DFT results

## InGa3AsP3 [Cm, #8]
r²SCAN+rVV10 results
cell volume per atom: 21.9 A^3/atom

## NbRu2Ti [Fm-3m, #225]
DFT (PBEsol) results
cell volume per atom: 14.8 A^3/atom

## Cs6BiTeF [F-43m, #216]
r2SCAN meta-GGA results
cell volume per atom: 45.8 A^3/atom

## PbY2Te4 [P2/m, #10]
r²SCAN+rVV10 results
cell volume per atom: 35.3 A^3/atom

## Ac2RuPd [Fm-3m, #225]
r2SCAN meta-GGA results
cell volume per atom: 26.0 A^3/atom

## Li2GeF6 [P-31m, #162]
r²SCAN+D4 results
cell volume per atom: 9.5 A^3/atom
lab value: Li2GeF6 (P321): volume 10.48 Å³/atom (diffraction)

## Pd2AuBi [Fm-3m, #225]
r2SCAN meta-GGA results
cell volume per atom: 18.2 A^3/atom

## SnS2 [Fd-3m, #227]
r²SCAN+rVV10 results
cell volume per atom: 23.2 A^3/atom